[HSE06] LaZn₃P₃ (P6₃/m): calculated energy band gap = 1.1 eV; vs measured: LaZn3P3 (hexagonal ScAl3C3-type, P63/mmc): band gap 0.4 eV (powder, UV-Vis diffuse reflectance)
[HSE06] AlPO4 (P21): calculated energy band gap = 7.4 eV; vs measured: AlPO4 (phase not stated): optical gap 8.1 eV
[DD-RSH-CAM] Ba2GaNbO6 (P4/mmm), -1.6% uniaxial strain along [100]: calculated energy band gap = 3.1 eV
[PBEsol+D3] SrSiF₆ (strontium hexafluorosilicate) (Fm3̄m): calculated energy band gap = 7.3 eV
[optB86b-vdW] Au₃Sn₆BiSb₂ (C2/m), uniaxially strained by -1.5% along [001]: calculated energy band gap = 0.0 eV
[HSE06] K₃WF₇ (Cm): calculated energy band gap = 3.8 eV
[LDA] Cu3S2Se (R3m): calculated energy band gap = 0.0 eV
[HISS] Hf₄CN₂ (P1̄): calculated energy band gap = 0.0 eV
[HISS+SOC] BaSrPb4Te6 (C2/m), -3.6% uniaxial strain along [010] (remark: doubtful: the step to a band edge, which was taken from another method's bands, may not hold here): calculated energy band gap = 1.1 eV
[HSE06] C₈H₁₁Cl₂NPtSe (P1̄): calculated energy band gap = 3.8 eV
[DD-PBE0] In₄AlPAs₄ (Imm2): calculated energy band gap = 0.6 eV
[HSE06] InAlGaAs₂Sb (Cm): calculated energy band gap = 0.2 eV
[r2SCAN] Ca₃Co₂O₆ (R3̄c): calculated energy band gap = 0.2 eV; vs measured: Ca3Co2O6 (R-3c): band gap 1.55 eV (film, 100 nm, optical absorption)
[r2SCAN] La₂AgSbS₅ (Cmc2₁): calculated energy band gap = 0.6 eV
[HSE06] TlBiO₂ (C2/c): calculated energy band gap = 1.8 eV
[HSE12s] ordered SiS₀.₅Te₁.₅ (Cm): calculated energy band gap = 1.3 eV